roquesite (CuInS2) | PET-MAD-S 1.6 (machine-learned potential) | volume 21 Å³ per atom [observed: volume = 21.04 Å³/atom (diffraction)]
tetragonal As2 B5 P1 Sb2 [I-4m2] | DFT-HSE06 | theoretical smallest direct gap 1.193 eV
trigonal O2 Se1 Sm2 [P-3m1], temperature: 300 K | DFT-r2SCAN | lattice thermal conductivity within one 100 nm grain (a) 9.7 W/(m K) | lattice thermal conductivity within one 100 nm grain (b) 9.7 W/(m K) | lattice thermal conductivity within one 100 nm grain (c) 5.9 W/(m K)
Mn4Pd [I4/m] | DFT-r2SCAN | shear modulus 55 GPa | Young's modulus 138 GPa
Ba2Co(AsO4)2 [P-1] | r2SCAN+U | volume 16 Å³ per atom
orthorhombic YF3, H interstitial migration, charge state +1 | DFT-HSE06 | migration barrier (within the (0 1 0) plane) 0.41 eV
cubic yttrium magnesium oxide (Y3MgO) [Pm-3m] | DFT-r2SCAN | density 4.51 g/cm³ | energy above competing phases 28 meV/atom | cohesive energy 4.69 eV/atom | states at Fermi level 0.45 per eV per atom
tetragonal hafnium chromium silicide (HfCrSi) [P4/nmm] | DFT-r2SCAN | volume 16 Å³ per atom
orthorhombic silver copper sulfide (AgCuS) [Fddd] | DFT-r2SCAN | field gradient Vzz (S) 4.31 ×10²¹ V/m² | field gradient's asymmetry (S) 0.31 | quadrupole coupling size (S) 7.24 MHz | highest NQR line (S) 3.68 MHz
cubic Co1 P1 S1 [P2_13] | r2SCAN+rVV10 | formation energy -0.6 eV per atom
Fe0.25Y0.75Pd3 [Pm-3m], chemically disordered alloy | DFT-r2SCAN | volume 16 Å³ per atom
monoclinic potassium sodium molybdenum oxide (KNaMo2O4) [C2/m] | PBEsol+U | electronic permittivity 4.33 | lowest optical vibration at Γ 129 cm⁻¹ | highest vibration at Γ, with the longitudinal shift 607 cm⁻¹
rhombohedral Ta7Cr intermetallic [R-3m] | DFT-r2SCAN | shear modulus 70 GPa | Young's modulus 186 GPa
hexagonal tantalum phosphide (Ta12P7) [P-6] | DFT-r2SCAN | volume 15 Å³ per atom
Sr6HfO8 [Fm-3m] | DFT-HSE06 | lowest optical phonon at the zone centre (negative if imaginary) 69.30 cm⁻¹
β-gallia-type Al2O3(100) with a Zn(0001) overlayer | r2SCAN+rVV10 (remark: this method failed a lab check: a work of adhesion's change between two substrates) | work of separation 0.410 J/m² | work of adhesion (at most twice the metal's surface energy) 0.415 J/m² | contact angle 106 degrees